GaSnGe2 (No. 122) | r²SCAN | unscreened Drude plasma energy: 5.09 eV | lowest plasmon frequency: 14.42 eV | solar absorptance of an opaque sample: 53 % | T_vis of a 10 nm film: 52 % | width of the hyperbolic region: 0.00 eV | average interband ε₂ between 800 and 2500 nm: 5.9
Sc4RhPt2 (No. 166) | r²SCAN | unscreened Drude plasma energy: 3.73 eV | smallest eigenvalue of the unscreened plasma frequency tensor: 3.58 eV | lowest plasmon frequency: 11.93 eV | plasmonic quality factor −ε_1/ε_2 at 633 nm: 0.23 | solar absorptance of an opaque sample: 47 % | T_vis of a 10 nm film: 34 %
Ba3Ir4Ge4 (I-43m) | r²SCAN | unscreened Drude plasma energy: 2.74 eV | lowest plasmon frequency: 12.59 eV | solar absorptance of an opaque sample: 54 % | T_vis of a 10 nm film: 32 % | average interband ε₂ between 800 and 2500 nm: 19
Au4Sn2Bi3 (No. 12) | r2SCAN+rVV10 | unscreened Drude plasma energy: 6.99 eV | smallest eigenvalue of the unscreened plasma frequency tensor: 6.82 eV | lowest plasmon frequency: 10.16 eV | plasmonic quality factor −ε_1/ε_2 at 633 nm: 1.3 | solar absorptance of an opaque sample: 17 % | T_vis of a 10 nm film: 16 %
Y4GaAlO (No. 63) | r²SCAN | unscreened Drude plasma energy: 1.52 eV | smallest eigenvalue of the unscreened plasma frequency tensor: 1.37 eV | lowest plasmon frequency: 3.99 eV | width of the transparency window above the plasmon: 0.00 eV | plasmonic quality factor −ε_1/ε_2 at 633 nm: 0.13 | solar absorptance of an opaque sample: 47 %
CaCu5Al2 (No. 71) | r²SCAN | unscreened Drude plasma energy: 6.35 eV | smallest eigenvalue of the unscreened plasma frequency tensor: 5.53 eV | lowest plasmon frequency: 12.77 eV | plasmonic quality factor −ε_1/ε_2 at 633 nm: 2.7 | solar absorptance of an opaque sample: 20 % | T_vis of a 10 nm film: 43 %
YScPdAu (No. 38) | r²SCAN | unscreened Drude plasma energy: 3.93 eV | smallest eigenvalue of the unscreened plasma frequency tensor: 3.19 eV | lowest plasmon frequency: 11.71 eV | plasmonic quality factor −ε_1/ε_2 at 633 nm: 0.30 | solar absorptance of an opaque sample: 41 % | T_vis of a 10 nm film: 36 %
Ca5Y3S8 (No. 166) | r²SCAN | unscreened Drude plasma energy: 4.06 eV | smallest eigenvalue of the unscreened plasma frequency tensor: 3.75 eV | lowest plasmon frequency: 1.95 eV | width of the transparency window above the plasmon: 2.05 eV | solar absorptance of an opaque sample: 55 % | T_vis of a 10 nm film: 92 %
TaNbMn2 (Fm-3m) | r²SCAN | unscreened Drude plasma energy: 4.87 eV | lowest plasmon frequency: 11.03 eV | solar absorptance of an opaque sample: 42 % | T_vis of a 10 nm film: 9 % | average interband ε₂ between 800 and 2500 nm: 13
Mg2Ni3Al (R-3m) | r²SCAN | unscreened Drude plasma energy: 3.96 eV | smallest eigenvalue of the unscreened plasma frequency tensor: 3.35 eV | lowest plasmon frequency: 15.46 eV | plasmonic quality factor −ε_1/ε_2 at 633 nm: 0.59 | solar absorptance of an opaque sample: 35 % | T_vis of a 10 nm film: 31 %
Pd4B (No. 15) | r²SCAN | unscreened Drude plasma energy: 5.28 eV | smallest eigenvalue of the unscreened plasma frequency tensor: 4.93 eV | lowest plasmon frequency: 23.72 eV | plasmonic quality factor −ε_1/ε_2 at 633 nm: 0.48 | solar absorptance of an opaque sample: 35 % | T_vis of a 10 nm film: 30 %
Ti3CrRh2 (No. 123) | r²SCAN | unscreened Drude plasma energy: 3.86 eV | smallest eigenvalue of the unscreened plasma frequency tensor: 2.73 eV | lowest plasmon frequency: 10.24 eV | solar absorptance of an opaque sample: 42 % | T_vis of a 10 nm film: 22 % | width of the hyperbolic region: 0.00 eV
Y3NiAl3Si2 (No. 189) | r²SCAN | unscreened Drude plasma energy: 3.21 eV | smallest eigenvalue of the unscreened plasma frequency tensor: 2.72 eV | lowest plasmon frequency: 15.25 eV | solar absorptance of an opaque sample: 49 % | T_vis of a 10 nm film: 21 % | width of the hyperbolic region: 0.06 eV
CaSc2 (P4/nmm) | r²SCAN | unscreened Drude plasma energy: 1.82 eV | smallest eigenvalue of the unscreened plasma frequency tensor: 1.28 eV | lowest plasmon frequency: 11.15 eV | plasmonic quality factor −ε_1/ε_2 at 633 nm: 0.66 | solar absorptance of an opaque sample: 41 % | T_vis of a 10 nm film: 44 %
In (No. 64) | r²SCAN | unscreened Drude plasma energy: 5.06 eV | smallest eigenvalue of the unscreened plasma frequency tensor: 2.67 eV | lowest plasmon frequency: 10.98 eV | plasmonic quality factor −ε_1/ε_2 at 633 nm: 0.19 | solar absorptance of an opaque sample: 29 % | T_vis of a 10 nm film: 10 % [observed: In (I4/mmm): plasma energy = 10.9 eV (unrestricted Drude plus two-Lorentz fit)]
Ba2PtGa3 (No. 69) | r²SCAN | unscreened Drude plasma energy: 3.58 eV | smallest eigenvalue of the unscreened plasma frequency tensor: 1.61 eV | lowest plasmon frequency: 10.11 eV | plasmonic quality factor −ε_1/ε_2 at 633 nm: 0.81 | solar absorptance of an opaque sample: 43 %
Sc3RuPd2Ga3 (No. 189) | r²SCAN | unscreened Drude plasma energy: 3.15 eV | smallest eigenvalue of the unscreened plasma frequency tensor: 2.46 eV | lowest plasmon frequency: 14.14 eV | solar absorptance of an opaque sample: 46 % | T_vis of a 10 nm film: 27 % | width of the hyperbolic region: 0.00 eV
Nb5Mo4Cu (No. 123) | r²SCAN | unscreened Drude plasma energy: 5.23 eV | smallest eigenvalue of the unscreened plasma frequency tensor: 4.00 eV | lowest plasmon frequency: 11.24 eV | plasmonic quality factor −ε_1/ε_2 at 633 nm: 0.20 | solar absorptance of an opaque sample: 34 % | T_vis of a 10 nm film: 17 %
Cu2TiAl (No. 225) | r²SCAN | unscreened Drude plasma energy: 4.84 eV | lowest plasmon frequency: 15.44 eV | interband transition threshold: 0.33 eV | solar absorptance of an opaque sample: 51 % | T_vis of a 10 nm film: 40 % | average interband ε₂ between 800 and 2500 nm: 17
Mg2Pd5P (No. 55) | r²SCAN | unscreened Drude plasma energy: 3.53 eV | smallest eigenvalue of the unscreened plasma frequency tensor: 3.03 eV | lowest plasmon frequency: 16.18 eV | plasmonic quality factor −ε_1/ε_2 at 633 nm: 0.22 | solar absorptance of an opaque sample: 40 % | T_vis of a 10 nm film: 22 %
Ta4Mo (I4/m) | r²SCAN | unscreened Drude plasma energy: 6.12 eV | smallest eigenvalue of the unscreened plasma frequency tensor: 5.47 eV | lowest plasmon frequency: 9.72 eV | plasmonic quality factor −ε_1/ε_2 at 633 nm: 0.02 | solar absorptance of an opaque sample: 36 % | T_vis of a 10 nm film: 25 %
EuPt2Si2 (No. 139) | r²SCAN | unscreened Drude plasma energy: 4.14 eV | smallest eigenvalue of the unscreened plasma frequency tensor: 2.98 eV | lowest plasmon frequency: 16.80 eV | plasmonic quality factor −ε_1/ε_2 at 633 nm: 0.78 | solar absorptance of an opaque sample: 38 % | T_vis of a 10 nm film: 46 %
RhIr2Ga8 (No. 12) | r²SCAN | unscreened Drude plasma energy: 3.55 eV | smallest eigenvalue of the unscreened plasma frequency tensor: 3.06 eV | lowest plasmon frequency: 14.99 eV | solar absorptance of an opaque sample: 45 % | T_vis of a 10 nm film: 25 % | width of the hyperbolic region: 0.00 eV
Sr2MgZn3Ga4 (No. 115) | r²SCAN | unscreened Drude plasma energy: 5.64 eV | smallest eigenvalue of the unscreened plasma frequency tensor: 5.32 eV | lowest plasmon frequency: 12.20 eV | plasmonic quality factor −ε_1/ε_2 at 633 nm: 0.33 | solar absorptance of an opaque sample: 36 % | T_vis of a 10 nm film: 28 %